First-principles data

Calculations on BaN₃PuSr in No. 15 with r²SCAN yield a theoretical least direct gap of 0.50 eV and a theoretical band gap with spin-orbit coupling of 0.35 eV. Calculations on β-BaHfO₈P₂ with PBEsol (remark: without LO-TO splitting) yield a top optical phonon of 1187 cm⁻¹. Calculations on LuPO4 in Cmcm with r²SCAN yield an energy of formation of -3.2 eV per atom. When LuPO4 (I41/amd) is measured, the formation enthalpy is -1956 kJ/mol (powder, 298.15 K, oxide-melt solution calorimetry). With r²SCAN, we obtain for GaPr₂ in No. 62 a mean interband ε2 from 800 to 2500 nm of 38.